First-principles data

formula, symmetry, case, functional, remark, result, experimental value
rhombohedral Cd4Zn3S6Se, R3m, ε_biax = -0.5% in the (0001) plane, HSE06, -, calculated Eg (direct) 1.701 eV; E(ε) − E(0) 0.401 meV/atom; mean in-plane stress σ∥ (positive = tensile) -0.551 GPa, -
trigonal Pt5SSe8Te, P3m1, -, MN12-SX, doubtful, calculated Eg (direct) 0.971 eV, -
pseudobrookite-type Sc2TiO5, -, ε_biax = +0.8% in the (001) plane, r2SCAN, -, calculated Eg (direct) 3.668 eV, -
SnS, P21/m, -, LDA, -, calculated Eg (direct) 0.861 eV, "SnS (orthorhombic puckered-layer (Pmcn), Pnma): smallest direct gap = 1.28 eV (300 K, polarized reflection/transmission)"
triclinic SnC2N2S2, P-1, -, HSE06, -, calculated Eg (direct) 3.241 eV, "optical gap = 3.37 eV (powder, diffuse reflectance)"
SnClI, Pnma, -, SCAN0, -, calculated Eg (direct) 4.008 eV, -
orthorhombic RbKC2O2, Cmcm, +1.5% strain applied along the [010] axis, DD-r2SCANH, -, calculated Eg (direct) 5.145 eV, -
rhombohedral CaPS3, R-3, "uniaxial strain ∥ [1-100]: +4.5%, transverse dimensions constant", HSE06+D3, -, "calculated Eg (direct) 3.891 eV; E(ε) − E(0) 9.150 meV/atom; uniaxial stress (+ tensile, − compressive) 2.728 GPa", -
RbBiO2, C2/c, -, HSE06, -, calculated Eg (direct) 3.018 eV, -
rhombohedral cesium dibromoiodide, R-3m, -, HSE06, -, calculated Eg (direct) 3.325 eV; harmonic mean of the directional hole effective masses 1.600 m₀; polycrystalline shear modulus in the Voigt-Reuss-Hill approximation 3.43 GPa; E_Hill 8.97 GPa; C11 12.54 GPa; C12 6.45 GPa, -
monoclinic MgHg2Zn3S6, Cm, -, PBEsol, -, calculated Eg (direct) 0.863 eV, -
trigonal Cd6S5Se, P31m, -, PBEsol, -, calculated Eg (direct) 0.972 eV, -
monoclinic Bi3SbV4O16, P2, ε_biax = -1.6% in the (100) plane, revM06, -, calculated Eg (direct) 4.825 eV, -
MgLa2GeO6, R-3, at 5 GPa, HSE06, -, calculated Eg (direct) 6.192 eV, -
K2HOCl, P21/m, "(010) surface, 8.3 Å film", PBEsol, -, calculated Eg (direct) 3.565 eV, -
Pb7SnS6Se2, C2/m, -, CAM-B3LYP, -, calculated Eg (direct) 3.005 eV, -
trigonal Ga5Al3Se5S3, P3m1, +0.75% strain applied along the [1-100] axis, HSE06+D3, -, "calculated Eg (direct) 2.330 eV; E(ε) − E(0) 0.328 meV/atom; uniaxial stress (+ tensile, − compressive) 0.683 GPa", -
monoclinic HfSSe, C2/m, under 3 GPa pressure, B1WC, -, calculated Eg (direct) 1.275 eV, -
monoclinic InGaAl4Se6, Cm, -, rev-vdW-DF2, -, calculated Eg (direct) 1.457 eV, -
33R-silicon carbide, -, "(10-10)-plane biaxial strain: +2.4%, cell clamped out of plane", HSE06, -, calculated Eg (direct) 4.093 eV, "unstrained SiC (3C, F-43m): smallest direct gap = 6.0 eV (298 K)"
orthorhombic Y3Sc2InN6, Cmmm, -, HSEsol, -, calculated Eg (direct) 1.524 eV, -
monoclinic B6P5As, Cm, -, M08-HX, -, calculated Eg (direct) 4.251 eV, -
hexagonal LiO, P63/mmc, -1.5% uniaxial strain along [11-20], DD-RSH-CAM, -, calculated Eg (direct) 6.957 eV, "unstrained LiO (P63/mmc): optical gap = 3.0 eV (powder, 295 K, UV/Vis diffuse reflectance)"
orthorhombic SnSi3C2Ge2, Fmm2, "(110) facet, film 4.9 angstroms in thickness", HSE06, -, calculated Eg (direct) 1.390 eV, -